Ir2AlB (No. 63) / PET-OMat-S (machine-learned potential) / formation enthalpy: -0.5 eV/atom
InGeBiS (P3m1) / r²SCAN+D3(BJ) / formation enthalpy: -0.3 eV/atom
Tl3Ho2BiTe6 (C2/m) / r²SCAN+rVV10 / formation enthalpy: -0.9 eV/atom
Nb4P3N (No. 25) / r²SCAN+rVV10 / formation enthalpy: -1.0 eV/atom
MnAuSn (No. 216) / r2SCAN / formation enthalpy: -0.3 eV/atom
Ca2MnAlO6 (P21/c) / r²SCAN+U / formation enthalpy: -2.8 eV/atom
Ca2Ir3Pb (R-3m) / HSE06 (remark: doubtful: it includes the strain energy of another functional's geometry) / formation enthalpy: -0.3 eV/atom
Sr2CrCl6 (P21/c) / r²SCAN+U+rVV10 / formation enthalpy: -2.4 eV/atom
SmIrIn (P-62m) / r2SCAN / formation enthalpy: -0.8 eV/atom
V3O7 (Pmmn) / r²SCAN+U+rVV10 / formation enthalpy: -2.3 eV/atom; vs experiment: V3O7 (C2/c): formation enthalpy -2327.9 kJ/mol (298 K)
Ta2WSeS5 (Cm) / r²SCAN+rVV10 / formation enthalpy: -1.0 eV/atom
CaIr2Sn7 (No. 139) / MACE-MPA-0 (machine-learned potential) / formation enthalpy: -0.3 eV/atom
Sr(IO3)2·H2O (No. 14) / r²SCAN0 / formation enthalpy: -1.1 eV/atom; vs experiment: Sr(IO3)2(H2O)1 (phase not stated): formation enthalpy -1310.4 kJ/mol (298 K)
MnCo2Ge (Fm-3m) / MACE-MPA-0 (machine-learned potential) / formation enthalpy: -0.3 eV/atom; vs experiment: formation enthalpy -126.4 kJ/mol (powder, 298 K, high-temperature direct synthesis calorimetry)
La2I5Cl (No. 6) / r²SCAN+rVV10 / formation enthalpy: -1.9 eV/atom
Tl2BeSnTe4 (No. 121) / r²SCAN+rVV10 / formation enthalpy: -0.3 eV/atom
Ta7Pt (No. 139) / r²SCAN+SOC / formation enthalpy: -0.2 eV/atom
MnCoSi2 (No. 4) / PBEsol / formation enthalpy: -0.6 eV/atom
TiCoIrAl (No. 93) / PET-OMat-S (machine-learned potential) / formation enthalpy: -0.8 eV/atom
Rh3Ga (Fm-3m) / LAK / formation enthalpy: -0.3 eV/atom
AuCu (No. 221) / r²SCAN+D3(BJ)-ATM / formation enthalpy: 0.0 eV/atom; vs experiment: AuCu (phase not stated): formation enthalpy -4.46 kcal/mol, or -0.0967 eV/atom (298.15 K)
ZrGe3O8 (No. 12) / PBEsol / formation enthalpy: -2.1 eV/atom
PdPS (No. 60) / r²SCAN+rVV10 / formation enthalpy: -0.5 eV/atom
VMo2Cr (No. 225) / r2SCAN / formation enthalpy: 0.0 eV/atom